DFT results

SNF (No. 114), at 3 GPa / vdW-DF2 / volume 13.4 Å^3/atom
Pd$_8$PtZn$_2$ (No. 12) / r2SCAN / volume 14.7 Å^3/atom
CsMgAuSe2 (Cmme) / PET-OMat-S (machine-learned potential) / volume 31.4 Å^3/atom
ferroselite (iron diselenide) / rev-vdW-DF2 / volume 16.5 Å^3/atom [measured: volume = 16.51 Å³/atom (148 K, diffraction)]
CaMnHf2Se6 (R3) / r2SCAN / volume 25.2 Å^3/atom
BaCuZnF$_7$ (No. 14) / r2SCAN / volume 12.8 Å^3/atom
WCrO$_6$ (No. 129) / CHGNet 0.3.0 (machine-learned potential) / volume 15.2 Å^3/atom
FrPuSbO6 (Imma) / r2SCAN+U / volume 17.0 Å^3/atom